DFT results

DFT-r2SCAN predicts that cerium monosilicide (Pnma, no. 62) (remark: the magnetic order is undecided) has a magnetic moment per atom of 0.73 μB per atom. In experiments on it, the saturation moment per atom is 0.875 μB (orthorhombic FeB-type, single crystal).
HSE06+D3 gives titanium disulfide (P-3m1, no. 164) a magnetic moment per atom of 0.00 μB per atom.
DFT-r2SCAN gives Cr4CuSe8V (F-43m, no. 216) a magnetic moment per atom of 1.00 μB per atom.
DFT-r2SCAN predicts that Ce2Hf2O5Se2 (I4/mmm, no. 139) has a magnetic moment per atom of 0.18 μB per atom.
revTPSS predicts that BrSeV (P2_1/m, no. 11) has a magnetic moment per atom of 0.67 μB per atom.
r2SCAN+rVV10 predicts that Cl14HfNa (P1, no. 1) has a magnetic moment per atom of 0.06 μB per atom.
DFT-r2SCAN gives Fe7Sn8 (P2/m, no. 10) a magnetic moment per atom of 1.13 μB per atom.
r2SCAN+SOC gives GeMn2Rh3 (P-3m1, no. 164) (P = 6 GPa) a magnetic moment per atom of 1.51 μB per atom.
DFT-r2SCAN predicts that Al4Ir2Mn (R-3m, no. 166) has a magnetic moment per atom of 0.48 μB per atom.
r2SCAN+U gives CaCo4Cu3O12 (Im-3, no. 204) a magnetic moment per atom of 0.02 μB per atom.
r2SCAN+U predicts that Cu3TiO4 (C2/m) has a magnetic moment per atom of 0.00 μB per atom.
HSE06+D3 predicts that LaCuSiTe4 (Cc) has a magnetic moment per atom of 0.00 μB per atom.
r2SCAN+U predicts that perovskite potassium cobalt fluoride has a magnetic moment per atom of 0.00 μB per atom.
r2SCAN+U gives F6NiRu (R-3, no. 148) a magnetic moment per atom of 0.00 μB per atom.
r2SCAN+U gives Bi2CuVO7 (P-1) a magnetic moment per atom of 0.00 μB per atom.
DFT-r2SCAN predicts that MnRhRuV (F-43m, no. 216) has a magnetic moment per atom of 1.23 μB per atom.
MS0 predicts that Co3Fe2Ni2Pd (Cmmm, no. 65) has a magnetic moment per atom of 1.63 μB per atom.
DFT-r2SCAN predicts that MnScZn17 (R3m, no. 160) has a magnetic moment per atom of 0.21 μB per atom.
r2SCAN+U gives Cr2CsF11Sr2 (I4/mmm, no. 139) a magnetic moment per atom of 0.00 μB per atom.
DFT-PBEsol gives Co4Ga2InMn (Pmmm, no. 47) a magnetic moment per atom of 0.60 μB per atom.
r2SCANh predicts that F6Mn2Sr (P-31m, no. 162) has a magnetic moment per atom of 1.11 μB per atom.
r2SCAN+U gives Cl6PuTl (R-3, no. 148) a magnetic moment per atom of 0.38 μB per atom.
DFT-r2SCAN gives B2 RhYb a magnetic moment per atom of 0.29 μB per atom.
DFT-r2SCAN predicts that Ba3Ca (Immm, no. 71) has a magnetic moment per atom of 0.00 μB per atom.